Simulation summary

In experiments on LaAg2Si2 (I4/mmm), the volume is 19.63 Å³/atom (diffraction). Calculations on LaAg2Si2 (I4/mmm) with r²SCAN yield a volume per atom of 19.8 Å3/atom.
With r²SCAN+U, we obtain for monoclinic NiGeO₂ (C2/m) a volume per atom of 11.4 Å3/atom.
Calculations on HfIrAg2 (P4/mmm) with vdW-DF3-opt2 yield a volume per atom of 17.1 Å3/atom.
With r²SCAN, we obtain for hexagonal Mo₂Ga₂C (P6₃/mmc) a volume per atom of 14.4 Å3/atom.
With PBEsol, we obtain for tetragonal Sr₂GeO₄ (I4/mmm) a volume per atom of 12.9 Å3/atom.
With rev-vdW-DF2, we obtain for tetragonal In₅H₉ (I4mm) a volume per atom of 16.6 Å3/atom.
Calculations on monoclinic MgZrAs₂Se₆ (P2₁/c) with r²SCAN+rVV10 yield a volume per atom of 24.2 Å3/atom.
As measured, In2O3 (R-3c) has a volume of 12.61 Å³/atom (diffraction). With r²SCAN, we obtain for orthorhombic In₂O₃ (Pnma) a volume per atom of 11.9 Å3/atom.
Measurements on unstrained Mg2GeO4 (Fd-3m) find a volume of 10.01 Å³/atom (diffraction). With PET-OMAD-S (machine-learned potential), we obtain for spinel Mg₂GeO₄ (+3% uniaxial strain parallel to [001]) a volume per atom of 10.2 Å3/atom.
With r²SCAN+rVV10, we obtain for monoclinic Rb₂CoPt₂S₄ (C2/m) a volume per atom of 23.8 Å3/atom.
In the lab, InTe (Fm-3m) shows a volume of 29.22 Å³/atom (diffraction). Calculations on InTe (Fm-3m) with r²SCAN yield a volume per atom of 30.2 Å3/atom.
Calculations on TaW7 (P4/mmm) with MS-PBEl yield a volume per atom of 16.0 Å3/atom.
Calculations on Rb2InGaF6 (Fm-3m) with r²SCAN yield a volume per atom of 17.9 Å3/atom.
With PET-OMat-S (machine-learned potential), we obtain for HfTiCr4 (F-43m) (1 + 1 superlattice) a volume per atom of 14.1 Å3/atom.
Calculations on InGa4P4Sb (Imm2) (-2% biaxial strain in the (001) plane) with PET-MAD-S 1.6+D3(BJ) (machine-learned potential) yield a volume per atom of 21.8 Å3/atom.
Experimentally, ZrPdSn (F-43m) has a volume of 21.05 Å³/atom (diffraction). With r²SCAN, we obtain for orthorhombic ZrPdSn (Pnma) a volume per atom of 19.8 Å3/atom.